Reported measurements

Experiment gives Mg3Ir (P63/mmc, 8 atoms per cell, diffraction) a cell volume of 147.5 Å³.

Experiment gives LiCoO2 (R-3m, hexagonal axes, Z = 3, powder, cathode from discharged cell, before storage, X-ray diffraction) a cell volume of 96.23 Å³.